Computed values

[HSE06] NaPb2O6I (P2_1/c), chlorine-for-oxygen substitution (site 1 of 3), 1 out of 24: unit-cell parameter a = 6.142 Å, unit-cell parameter b = 5.758 Å, cell length c = 10.29 Å, volume change per atom = 6.438 %
[r2SCAN] Pt5AlP (P4/mmm): unit-cell parameter a = 3.915 Å, cell length c = 6.828 Å, density ρ = 16.40 g/cm³, mean nearest-neighbor separation = 2.532 Å [lab value: a = 3.898, c = 6.806 Å (tetragonal 1-5-1 layered structure, 300 K, synchrotron powder XRD)]
[r2SCAN] Mo2P3As (Cm): unit-cell parameter a = 11.36 Å, unit-cell parameter b = 3.182 Å, cell length c = 5.079 Å, density ρ = 6.507 g/cm³, mean nearest-neighbor separation = 2.307 Å, conventional-cell β = 90.80 degrees
[HSE06] monoclinic Sr2CaWO6: unit-cell parameter a = 5.750 Å, unit-cell parameter b = 5.876 Å, cell length c = 10.016 Å [lab value: a = 5.77, b = 5.854 Å (powder X-ray diffraction, on the paper's own axes)]